When Gd3PuB24 (P4/mmm) is calculated with r2SCAN meta-GGA, the V/N is 9.9 Å3/atom.
We ran r2SCAN meta-GGA on NaHgF<sub>4</sub> (C2/m) and found that its formation energy relative to the convex hull is 34 meV atom⁻¹, its cohesive energy per atom is 2.72 eV atom⁻¹, its ρ<sub>calc</sub> is 5.89 g/cm^3 and its SOC-corrected formation energy is -1.881 eV atom⁻¹.
When Ca<sub>2</sub>Mg<sub>3</sub>Zn<sub>3</sub>Ge<sub>3</sub> (P-62m) is calculated with r2SCAN meta-GGA, the CIE L* is 75, the a* (CIELAB colour) is 0.00, the CIE 1976 b* coordinate is -9 and the metric chroma C*<sub>ab</sub> is 9.
We ran HSE06 + SOC on hole-type charge carriers in PtSeS (P3m1) and found that its maximum S²σ/τ at room temperature for abs(S) ≥ 100 μV/K is 5.5 ×10¹⁰ W/(m K² s).
When Y<sub>4</sub>Sb<sub>3</sub>Te (Pm-3m) is calculated with r2SCAN+rVV10, the bare plasma frequency ω<sub>pl</sub> is 3.42 eV, the rms band velocity at the Fermi level is 7.47 ×10⁵ m/s and the ρ<sub>0</sub> × λ is 31.4 ×10⁻¹⁶ Ω m².
When Sb-121 Moessbauer spectrometry of double perovskite Sr<sub>2</sub>AlSbO<sub>6</sub> is calculated with r2SCAN meta-GGA, the Sb Mössbauer isomer shift with respect to InSb is 9.21 mm/s and the Sb quadrupole interaction eQV_zz is 0.00 mm/s.
When a (010) slab of PbO<sub>2</sub> (with a thickness of about 15 Å) is calculated with HSE06 hybrid DFT, the theoretical E<sub>gap</sub> is 1.03 eV.
When CoRh (Pmma) is calculated with r2SCAN meta-GGA, the Co local moment is 2.18 μ_B and the Rh local moment is 0.91 μ_B.
We ran AK13 on Li<sub>4</sub>CuNI<sub>2</sub> (Immm) and found that its electron effective mass is 0.42 m0.
When C9H14BrN (P21) is calculated with HSE06 hybrid DFT, the theoretical minimum direct band gap is 5.22 eV and the theoretical electronic band gap E<sub>g</sub> with SOC included is 5.10 eV.
When VCoNiZn (F-43m) is calculated with r2SCAN meta-GGA, the net magnetic moment μ is 0.50 Bohr magnetons per atom.
When ZrPtZn<sub>2</sub> (Cmcm) is calculated with r2SCAN meta-GGA, the bulk resistivity times mean free path along the axis where the product is largest is 15.3 ×10⁻¹⁶ Ω m².
When BaPdAu (P-6m2) is calculated with r2SCAN meta-GGA, the EFG tensor eigenvalue V<sub>zz</sub> for Ba is -5.67 ×10²¹ V/m², the asymmetry parameter η of the Ba EFG tensor is 0.00, the magnitude of e²qQ/h at the Ba site is 32.4 MHz, the frequency of the uppermost Ba NQR line is 16.2 MHz, the EFG tensor eigenvalue V<sub>zz</sub> for Pd is 7.96 ×10²¹ V/m² and the asymmetry parameter η of the Pd EFG tensor is 0.00.
When LiVSi2O6 (P21/c) is calculated with r2SCAN+U, the Neel temperature is 21 K, the T<sub>MF</sub> is 81 K, the Θ<sub>CW</sub> is -76 K, the width of the magnon spectrum is 21 meV, the fastest spin-wave speed is 8.0 km s⁻¹ and the slowest spin-wave velocity v<sub>sw</sub> is 2.6 km s⁻¹. In the lab, LiVSi2O6 (C2/c) shows a Néel temperature of 24 K (by nuclear magnetic resonance, on a powder).
We ran r2SCAN meta-GGA on SrGa<sub>2</sub>O<sub>4</sub> (Pmmn) and found that its V/N is 12.7 Å3/atom. In experiments on SrGa2O4 (P21/c), the volume is 14.42 Å³/atom (diffraction).
When the (001) surface plane of LaO<sub>3</sub> (Cmcm) (8.3 Å slab) is calculated with DFT (PBEsol), the surface ionization potential (IP) is 4.28 eV.
We ran r2SCAN meta-GGA on La<sub>2</sub>NiSnN (P2<sub>1</sub>/m) and found that its density of states at the Fermi level with spin-orbit coupling is 0.34 per eV per atom.
When C16H18FN (C2) is calculated with r2SCAN+rVV10, the ⟨q<sub>Bader</sub>⟩(C) is 0.09 e, the ⟨q<sub>Bader</sub>⟩(H) is 0.03 e, the ⟨q<sub>Bader</sub>⟩(N) is -1.29 e and the ⟨q<sub>Bader</sub>⟩(F) is -0.70 e.
When WNb (Cmme) is calculated with AM05, the near-Fermi-level density of states (DOS, window half-width ≈ 0.2 eV) is 0.674 states/eV per atom and the mean Fermi velocity ⟨v<sub>F</sub>⟩ is 5.965 10⁵ m/s.
When TiVBr<sub>6</sub> (P-31m) is calculated with r2SCAN+U+rVV10 shifted to the HSE06 gap, the optical absorption edge at 10 μm⁻¹ (direct transitions only) is 1.46 eV and the ideal solar cell efficiency for a 0.5 μm thick absorber with direct absorption only is 25.6 %.
We ran HSE06 + SOC on hole-type charge carriers in CsYZnSe<sub>3</sub> (Cmcm) and found that its largest ratio of power factor to scattering time at room temperature is 5.4 ×10¹⁰ W/(m K² s), its largest ratio of power factor to scattering time at 600 K is 13 ×10¹⁰ W/(m K² s) and its largest ratio of power factor to scattering time at 900 K is 20 ×10¹⁰ W/(m K² s).
When pyrite-type PdN<sub>2</sub> is calculated with r2SCAN meta-GGA (remark: doubtful: the gap is so narrow that the bands may be crossed or inverted), the theoretical smallest valence-to-conduction band gap at the same k-point is 0.063 eV.
When hexagonal V<sub>2</sub>AlC (0001) on a cubic ZnGa<sub>2</sub>O<sub>4</sub> (111) substrate is calculated with r2SCAN+rVV10 (remark: this method failed a lab check: work of separation), the work of separation is 3.43 J m⁻².
We ran r2SCAN meta-GGA on an arsenic–boron divacancy (VAs–VB) in cubic BAs (remark: v_As–v_B(-1) can rearrange into a lower defect; v_As–v_B(-2) can rearrange into a lower defect; v_As–v_B can rearrange into a lower defect) and found that its ε(2-/-) − E<sub>v</sub> is 0.89 eV.
We ran DFT (PBEsol) on Al<sub>2</sub>CS (I-42d) and found that its long-wavelength index of refraction (isotropic average) is 2.589.
We ran r2SCAN+rVV10 with HSE06 band edges on orthorhombic MgNb<sub>2</sub>O<sub>6</sub> (100) deposited on HfO<sub>2</sub> (011) (Pbca) and found that its valence band offset ΔE<sub>v</sub> (positive if lower in HfO<sub>2</sub>) is -0.52 eV and its conduction band offset ΔE<sub>c</sub> (positive if lower in HfO<sub>2</sub>) is -1.34 eV.
When FeAsP (Pmn21) is calculated with r2SCAN meta-GGA, the EFG tensor eigenvalue V<sub>zz</sub> for P is -8.49 ×10²¹ V/m² and the asymmetry parameter η of the P EFG tensor is 0.35.
We ran r2SCAN meta-GGA on La<sub>3</sub>Ti<sub>2</sub>TaO<sub>11</sub> (Pmc2<sub>1</sub>) and found that its shear elastic modulus is 70.5 GPa, its Young's modulus E is 181 GPa, its Poisson's ratio is 0.29, its ρ<sub>calc</sub> is 6.51 g/cm^3, its B is 132 GPa and its universal anisotropy index A^U is 0.83.
We ran DFT-LDA on Na<sub>2</sub>ScAsS<sub>4</sub> (P2/m) and found that its hole effective mass (harmonic mean over directions) is 0.391 m0.
We ran r2SCAN+rVV10 on tetragonal InTe (I4/mcm) and found that its shear elastic modulus is 15 GPa and its Young's modulus E is 38 GPa.
When O vacancy in HfW2O8 (P213) (site 4a at 0.48 0.48 0.48) is calculated with DD-RSH-CAM, the ε(+/2+) − E<sub>v</sub> is 4.70 eV, the E<sub>c</sub> − ε(+/2+) is 2.79 eV, the ε(0/+) − E<sub>v</sub> is 6.01 eV and the E<sub>c</sub> − ε(0/+) is 1.47 eV.
When Ca<sub>3</sub>Pd<sub>4</sub>Al<sub>2</sub> (C2/m) is calculated with r2SCAN meta-GGA, the N(E<sub>F</sub>) is 0.45 per eV per atom.